Simulation summary

Q: What does r²SCAN give for RbCuPdF$_{5}$ (space group Pnma, no. 62)?
A: The energy above hull is 11 meV/atom, the cohesive energy is 3.66 eV/atom and the density is 4.82 g/cm³.

Q: What does r²SCAN give for EuB$_{8}$O$_{11}$(OH)$_{4}$ (space group P2$_{1}$, no. 4)?
A: The volume is 10.5 Å³ per atom.

Task: estimate the r²SCAN with HSE06 band edges result for H$_{i}$ in orthorhombic perovskite SrZrO$_{3}$ (space group Pnma, no. 62).
Answer: transition level above valence band (+1/-1) 4.10 eV and transition level below conduction band (+1/-1) 1.22 eV

Task: estimate the HSE06 result for RaN (space group C2/m).
Answer: theoretical least direct gap 0.91 eV and theoretical band gap with spin-orbit coupling 0.88 eV

Q: What does r²SCAN give for the 237Np Mössbauer spectrum of NaNpSn$_{2}$I$_{8}$ (space group P2/m, no. 10)?
A: The isomer shift against NpAl2 (Np) is 28 mm/s.

Q: What does DD-RSH-CAM give for N$_{Se}$ in Cu$_{2}$Al$_{2}$TeSe$_{3}$ (space group C2, no. 5) (at (0, 0.76, 0.5) on the 2b Wyckoff position)?
A: The transition level above valence band (0/-1) is 0.08 eV and the transition level below conduction band (0/-1) is 2.62 eV.

Task: estimate the r²SCAN result for Ba$_{3}$Au$_{4}$Sn$_{2}$ (space group C2/m, no. 12).
Answer: plasma frequency 2.64 eV, rms Fermi velocity 3.51 ×10⁵ m/s, resistivity times mean free path 31.2 ×10⁻¹⁶ Ω m², lowest plasma frequency 1.28 eV, highest plasma frequency 3.50 eV and resistivity times mean free path along best axis 18.2 ×10⁻¹⁶ Ω m²

Q: What does r²SCAN give for RaSnO$_{3}$ (space group Pm$\bar{3}$m, no. 221)?
A: The density is 8.91 g/cm³, the energy above competing phases is -28 meV/atom and the cohesive energy is 4.98 eV/atom.

Q: What does r²SCAN give for Ta4GeB3 (space group P63/mmc)?
A: The nearest neighbours (Ta–B) is 2.23 Å and the nearest neighbours (Ta–Ge) is 2.71 Å.

Q: What does r²SCAN+rVV10 give for Au$_{4}$I$_{3}$Cl (space group Cmm2, no. 35)?
A: The electron mass (along c) is 0.39 m_e, the electron mass (along b) is 0.62 m_e and the electron mass (along a) is 0.81 m_e.

Q: What does r²SCAN give for Sr$_{2}$Fe$_{3}$O$_{5}$ (space group Cmmm, no. 65) (magnetic ordering: ferromagnetic)?
A: The density of states within about 0.4 eV of the Fermi level is 0.257 states/eV per atom, the spin polarisation near the Fermi level is -55.91 % and the largest spin moment on one atom is 3.503 μB.

Task: estimate the r²SCAN result for the (100) surface of K2MnCr2S6 (space group Cm) (remark: may be polar).
Answer: surface energy 0.44 J/m²

Task: estimate the r²SCAN result for YAu2Zn3 (space group C2/m).
Answer: theoretical band gap 0.00 eV

Task: estimate the LDA result for CaOs$_{2}$Al$_{3}$ (space group P4/mmm, no. 123).
Answer: volume 16.0 Å³ per atom

Q: What does r²SCAN give for the (011) surface of InB3O6 (space group Ibam)?
A: The surface ionization energy is 8.41 eV.

Q: What does r²SCAN+rVV10 give for Pb$_{4}$SeBr$_{6}$ (space group Imm2, no. 44)?
A: The gap slope with pressure is 24.0 meV/GPa, the theoretical gap slope with log volume is -0.70 eV, the theoretical least direct gap slope with log volume is -0.77 eV and the hydrostatic bulk modulus is 29.2 GPa.

Q: What does r²SCAN give for Ti$_{4}$Ta$_{2}$In$_{3}$C$_{3}$ (space group C2/c, no. 15)?
A: The electrons per atom (filled shells, Ti 3d) is 2.8, the band centre from the Fermi level (filled shells, Ti 3d) is -2.49 eV, the electrons per atom (filled shells, Ta 5d) is 3.9, the band centre from the Fermi level (filled shells, Ta 5d) is -3.29 eV, the electrons per atom (filled shells, In 5s) is 1.1 and the band centre from the Fermi level (filled shells, In 5s) is -5.84 eV.

Task: estimate the r²SCAN+rVV10 result for Ir$_{4}$Si$_{5}$ (001) (P2$_{1}$/m) deposited on LaSb$_{5}$O$_{12}$ (10$\bar{1}$1) (R$\bar{3}$m).
Answer: shortest distance across 1.63 Å and interface dipole -0.0790 eV

Q: What does r²SCAN+rVV10 give for amorphous Zr56Ba44 oxide (remark: a learned potential made the glass)?
A: The mean Born charge (Ba) is 2.75 e, the mean Born charge (O) is -2.44 e and the mean Born charge (Zr) is 4.62 e.

Task: estimate the r²SCAN + SOC result for HgZnSe$_{2}$ (space group Pmn2$_{1}$, no. 31) (remark: The undoped crystal's own electrons and holes change the coefficient by 10 μV/K or more up to 10¹⁸ per cm³ at 600 K and up to 10¹⁹ at 900 K, and the second set's often at heavier doping and lower temperature too. Those values, of which some even have their sign reversed, hang on the gap, and on giving electrons and holes the same relaxation time. r2SCAN usually makes a gap too narrow. HSE06 gives these bands a gap of 0.81 eV).
Answer: undoped conductivity over relaxation time (300 K) 0.0021 ×10¹⁸ per Ω m s, undoped conductivity over relaxation time (600 K) 0.13 ×10¹⁸ per Ω m s and undoped conductivity over relaxation time (900 K) 0.60 ×10¹⁸ per Ω m s

Task: estimate the r²SCAN result for K2NaPaO4 (space group P2/m).
Answer: mean electron mass 6.50 electron masses

Q: What does r²SCAN give for CdHgZn$_{2}$Te$_{4}$ (space group Cm, no. 8) (+1% biaxial strain parallel to (001))?
A: The energy relative to the unstrained cell is 1.240 meV/atom and the mean in-plane stress, positive in tension is 0.637 GPa.

Q: What does r²SCAN give for Sc4RuPt2 (space group R-3m)?
A: The interband ε2 (3 eV) is 9.1 and the interband ε2 (5 eV) is 9.7.

Q: What does r²SCAN give for Pd$_{9}$Au$_{2}$Sn (space group P4/mmm, no. 123)?
A: The electrons per atom (filled shells, Sn 5p) is 2.4 and the band centre from the Fermi level (filled shells, Sn 5p) is -4.28 eV.

Q: What does r²SCAN+rVV10 give for Li$_{4}$I$_{3}$Br (space group Pmn2$_{1}$, no. 31)?
A: The electron density of states mass is 0.37 m_e, the effective density of conduction states at 300 K is 5.6e+18 per cm³, the distance to the next conduction band is 0.83 eV, the hole mass is 2.9 m_e, the hole density of states mass is 5.7 m_e and the effective density of valence states at 300 K is 3.4e+20 per cm³.

Task: estimate the r²SCAN+U result for BiCoSnO5 (space group C2/c).
Answer: hole mass (at 10° from a) 1.9 m_e, hole mass (along b) 8.0 m_e and hole mass (at 10° from the normal to the ab plane) 15 m_e

Q: What does HSE06 + SOC give for electrons in AgGe2BO6 (space group C2/c)?
A: The Seebeck coefficient at 300 K (doping 1e+18 per cm³) is -377 μV/K, the Seebeck coefficient at 300 K (doping 1e+19 per cm³) is -189 μV/K and the Seebeck coefficient at 300 K (doping 1e+20 per cm³) is -57 μV/K.

Task: estimate the r²SCAN result for CsCl-type MgRh.
Answer: volume 14.8 Å³ per atom
As measured, MgRh (Pm-3m) has a volume of 14.88 Å³/atom (diffraction).

Task: estimate the r²SCAN result for inverse perovskite LiBaH$_{3}$.
Answer: mean on site force constant (Li) 52 N/m, mean on site force constant (Ba) 84 N/m and mean on site force constant (H) 38 N/m

Task: estimate the HSE06 result for rocksalt BaO (space group Fm$\bar{3}$m, no. 225).
Answer: theoretical least direct gap 3.32 eV
In experiments on it, the smallest direct gap is 3.98 eV (NaCl type, single crystal, 2 K, direct gap at X point).

Q: What does r²SCAN give for Mn$_{2}$IrSi (space group I$\bar{4}$m2, no. 119)?
A: The interband ε2 (0.5 eV) is 43, the interband ε2 (0.75 eV) is 40, the interband ε2 (1 eV) is 29, the interband ε2 (1.25 eV) is 30, the interband ε2 (1.5 eV) is 27 and the interband ε2 (2 eV) is 23.

Task: estimate the GGA-PBEsol result for MnRh$_{4}$Zn$_{3}$ (space group Pmmm, no. 47).
Answer: electron phonon coupling lambda (carriers by spin, minority) 0.18 and transport electron phonon coupling (carriers by spin, minority) 0.19